Computed values

r2SCAN gives NbV$_{2}$C$_{2}$ in R$\bar{3}$m a colour CIELAB (L*) of 79, a colour CIELAB (a*) of 2, a colour CIELAB (b*) of 2 and a colour CIELAB (C*) of 3. r2SCAN gives Hf$_{3}$Pd$_{4}$Bi$_{4}$ in I$\bar{4}$2m a distance to the next valence band of 0.00 eV. PBEsol predicts that In$_{2}$Al$_{5}$As$_{4}$Sb$_{3}$ in R3m has a bulk modulus of 57 GPa. In experiments on CdSe0.6Te0.4 (hexagonal, P63mc), the band gap is 1.55 eV (film, optical absorption). DD-r²SCANH+SOC gives Cd$_{5}$Se$_{3}$Te$_{2}$ in Imm2 (-1.6% (010) biaxial strain) a calculated band gap of 1.44 eV. r2SCAN gives TaNi$_{6}$In in P4/mmm an absorption of a small sphere in water (400 to 700 nm) of 13 μm²/μm³ and an absorption of a small sphere in water (700 to 1350 nm) of 2.3 μm²/μm³. r2SCAN gives MgZn$_{5}$Ga$_{8}$ in I$\bar{4}$ a mean Bader charge (Mg) of 1.55 e, a mean Bader charge (Zn) of 0.08 e and a mean Bader charge (Ga) of -0.24 e. r²SCAN+rVV10 gives Bi$_{2}$OS$_{2}$ in P4/nmm a specific heat at 300 K of 0.236 J/(g K). r2SCAN gives Pt$_{2}$CuSn$_{4}$ in R$\bar{3}$m a mean Bader charge (Pt) of -1.25 e, a mean Bader charge (Cu) of -0.03 e and a mean Bader charge (Sn) of 0.63 e. r2SCAN gives Y$_{2}$BiO$_{2}$ in I4/mmm (temperature: 300 K) a median speed (heat carriers along the worst direction) of 1.7 km/s and a median lifetime (heat carriers along the worst direction) of 22 ps. r2SCAN gives TaNb2W in P2/m a mean Bader basin volume (Ta) of 17.3 Å³, a mean Bader basin volume (Nb) of 16.0 Å³ and a mean Bader basin volume (W) of 20.1 Å³. r²SCAN+rVV10 gives orthorhombic Au$_{2}$O$_{3}$ (010) covered by orthorhombic SrBi$_{2}$Ta$_{2}$O$_{9}$ (100) a work of separation of 1.85 J/m², a shortest distance across of 1.98 Å and an interface dipole of -0.864 eV. r²SCAN with HSE06 band edges predicts that interstitial O in scheelite-type ScVO4 in I41/a (in the growth that favours it most) has a formation energy with Fermi level at valence band top (charge +2) of 1.19 eV, a formation energy with Fermi level at valence band top (charge +1) of 1.98 eV, a formation energy with Fermi level at valence band top (charge 0) of 3.21 eV, a formation energy with Fermi level at valence band top (charge -1) of 6.16 eV and a formation energy with Fermi level at valence band top (charge -2) of 8.34 eV. r2SCAN gives NiPt3Al in Cmcm a shear modulus of 84.9 GPa, a Young's modulus of 227 GPa, a Poisson ratio of 0.34, a density of 16 g/cm³, a hydrostatic bulk modulus of 229 GPa and a universal anisotropy index of 0.53. r2SCAN gives Mg$_{3}$Ag$_{4}$ in I4/mmm a reflectance (450 nm) of 68 %, a reflectance (550 nm) of 64 %, a reflectance (633 nm) of 87 % and a reflectance (650 nm) of 88 %. When TeO2 (P41212) is measured, the bulk modulus is 46 GPa. r²SCAN+rVV10 predicts that TeO$_{2}$ (tellurium dioxide) in P2$_{1}$2$_{1}$2$_{1}$ has a bulk modulus of 46 GPa. MACE-MPA-0+D3(BJ) (machine-learned potential) predicts that CaPbCdO$_{2}$I$_{2}$ in Cm has a volume of 24.5 Å³/atom. r²SCAN+rVV10 gives BeBr$_{2}$ (beryllium bromide) in Ibam (temperature: 600 K) a cubic forces at classical thermal displacements percent of harmonic of 28, a four phonon percent of heat carrying phonons scattering of 36 and a tunnelling percent of conductivity of 13. r2SCAN predicts that a (110)-oriented surface of PdO$_{2}$ (palladium dioxide) in Pnnm (O-terminated, with O and 2 Pd beneath, from the bulk band edges) has a surface electron affinity of 7.33 eV. HSE06 gives RbGaS$_{2}$ in C2/c a calculated band gap of 3.85 eV. PBE0 gives awaruite (FeNi$_{3}$) a bulk modulus of 186 GPa. PET-OMat-S (machine-learned potential) gives full-Heusler TaFe$_{2}$Al a mean lattice thermal conductivity at 300 K of 29.24 W/(m K) and a mean lattice thermal conductivity at 300 K with a single isotope of each element of 29.60 W/(m K). r²SCAN+rVV10 shifted to the HSE06 gap predicts that TlPuTe$_{2}$ in R$\bar{3}$m has a calculated onset above band gap of 0.84 eV, an onset of direct absorption at 10 per μm of 2.26 eV, a direct absorption at 589 nm of 2.0 per μm and an efficiency of an ideal solar cell 0.5 μm thick by direct absorption of 11.1 %. r2SCAN gives La4In3Ge in Pmm2 a bulk modulus of 52 GPa. r2SCAN gives AgSiBO$_{4}$ in I$\bar{4}$ a strongest Raman line of 391 cm-1, a strongest Raman line percent of area of 39, a strongest Raman line efficiency of 29 ×10⁻⁹ per cm per sr, a total Raman efficiency of 75 ×10⁻⁹ per cm per sr and a mean electronic permittivity of 3.02. r²SCAN+rVV10 predicts that KIn2AlCl6 in P-3m1 has an electrons per atom (filled shells, K 3p) of 6.0, a band centre from the valence band top (filled shells, K 3p) of -12.58 eV, an electrons per atom (filled shells, In 5s) of 1.9, a band centre from the valence band top (filled shells, In 5s) of -1.69 eV, an electrons per atom (filled shells, In 5p) of 0.7 and an electrons per atom (filled shells, Al 3p) of 1.6. r2SCAN predicts that YZr$_{3}$C$_{2}$S$_{2}$ in P3m1 has a band centre from the Fermi level (filled shells, S 3p) of -4.74 eV. r2SCAN gives dilute-limit Mo incorporation in ZrFe$_{4}$P$_{2}$ in P4$_{2}$/mnm (remark: it replaces Fe; with a chemical potential of -0.03 eV for the replaced atom) a heat of solution from its element of 0.61 eV. r²SCAN+SOC predicts that valence-band holes in AuGeAs in C2 (remark: The undoped crystal's own electrons and holes change the coefficient by 10 μV/K or more up to 10¹⁹ per cm³ at 600 K and up to 10²⁰ at 900 K, and the second set's often at heavier doping and lower temperature too. Those values hang on the gap, and on giving electrons and holes the same relaxation time. r2SCAN usually makes a gap too narrow. HSE06 gives these bands a gap of 0.46 eV) has a Seebeck coefficient at 600 K (doping 1e+18 per cm³) of 72 μV/K, a Seebeck coefficient at 600 K (doping 1e+19 per cm³) of 310 μV/K, a Seebeck coefficient at 600 K (doping 1e+20 per cm³) of 184 μV/K and a Seebeck coefficient at 600 K (doping 1e+21 per cm³) of 81 μV/K. r2SCAN gives Ca$_{2}$Pd$_{3}$CuSn$_{4}$ in P$\bar{4}$m2 a resistivity times mean free path along worst axis of 28.3 ×10⁻¹⁶ Ω m². r²SCAN+rVV10 shifted to the HSE06 gap gives laurionite-type barium hydroxide iodide a refractive index at long wavelengths of 1.87, an electronic permittivity of 3.51, a refractive index at 589 nm of 1.92, a birefringence at long wavelengths of 0.037, a birefringence at 589 nm of 0.042 and a Abbe number of 30. r²SCAN+rVV10 gives K$_{3}$At$_{2}$Cl in P$\bar{3}$m1 an energy above hull of 22 meV/atom, a density of 3.93 g/cm³ and a formation energy with spin-orbit coupling of -1.656 eV/atom. r²SCAN+rVV10 gives Cs$_{2}$HfAt$_{6}$ in Fm$\bar{3}$m an electron density of states mass of 4.7 m_e, an effective density of conduction states at 300 K of 2.6e+20 per cm³, a distance to the next conduction band of 0.00 eV, a hole mass of 0.93 m_e, a hole density of states mass of 3.6 m_e and an effective density of valence states at 300 K of 1.7e+20 per cm³.